| compound | space group | lab value | method | result |
|---|---|---|---|---|
| nickel copper germanide (NiCu5Ge2) | No. 55 | - | r²SCAN | energy above the hull (EAH) 57 meV/atom; atomisation energy per atom 3.99 eV per atom; N(E_F) 0.37 per eV per atom; γ_bare 6.96 mJ/(mol K²); crystallographic density D_x 8.94 g/cc |
| Fe2Ni3Rh4 | C2/m | - | r²SCAN | energy above the hull (EAH) 82 meV/atom; atomisation energy per atom 5.04 eV per atom; N(E_F) 0.87 per eV per atom; γ_bare 18.45 mJ/(mol K²); crystallographic density D_x 10.23 g/cc |
| ruthenium tantalum oxide (RuTaO4) | No. 109 | - | r²SCAN, harmonic | ratio of upper to lower edge energy of the lowest-energy phonon gap with the r2SCAN meta-GGA (taken as 1 if gapless) 1.01; r2SCAN zero-point vibrational energy 70.7 meV/atom; entropy of lattice vibrations at 298 K at the r2SCAN level 108.6 J/(mol K) |
| sodium ruthenium oxide (NaRuO2) | No. 58 | - | PBEsol+DMFT | linear specific heat coefficient γ 10.300 mJ/(mol K²) |
| Sr3Al2MoO9 | P-3m1 | - | r²SCAN | phonon contribution to the entropy (T = 50 K) 14 J/(mol K); phonon contribution to the entropy (T = 100 K) 63 J/(mol K); phonon contribution to the entropy (T = 200 K) 180 J/(mol K); phonon contribution to the entropy (T = 298 K) 282 J/(mol K); phonon contribution to the entropy (T = 600 K) 506 J/(mol K); phonon contribution to the entropy (T = 1000 K) 687 J/(mol K) |
| CGSe (CuGaSe2) | No. 84 | CuGaSe2 (I-42d): linear thermal expansion coefficient = 13.1 10⁻⁶/K (in the basal plane, 295 K); CuGaSe2 (chalcopyrite, I-42d): linear thermal expansion coefficient = 13.1 10⁻⁶/K (along a, 300 to 670 K), linear thermal expansion coefficient = 5.2 10⁻⁶/K (along c, 300 to 670 K) | r²SCAN | minimum optical phonon frequency ω_min at the Γ point (imaginary modes negative) 25.20 cm⁻¹; coefficient of linear expansion at 300 K averaged over the three principal axes -4.777 ×10⁻⁶ K⁻¹; linear thermal expansivity normal to the c-axis at 300 K -5.128 ×10⁻⁶ K⁻¹; c-axis coefficient of thermal expansion (CTE) at 300 K -4.076 ×10⁻⁶ K⁻¹; average Grüneisen parameter at 300 K -0.100; C_p at 300 K 94.44 J/(mol K) |
| vanadium molybdenum phosphide (VMoP2) | No. 164 | - | PBEsol+DMFT | linear specific heat coefficient γ 5.740 mJ/(mol K²) |
| tantalum molybdenum selenide (TaMo2Se6) | No. 12 | - | r²SCAN+rVV10 | energy above the hull (EAH) 97 meV/atom; atomisation energy per atom 4.78 eV per atom; N(E_F) 0.15 per eV per atom; γ_bare 3.24 mJ/(mol K²); crystallographic density D_x 7.12 g/cc; DFT+SOC formation energy -0.721 eV per atom |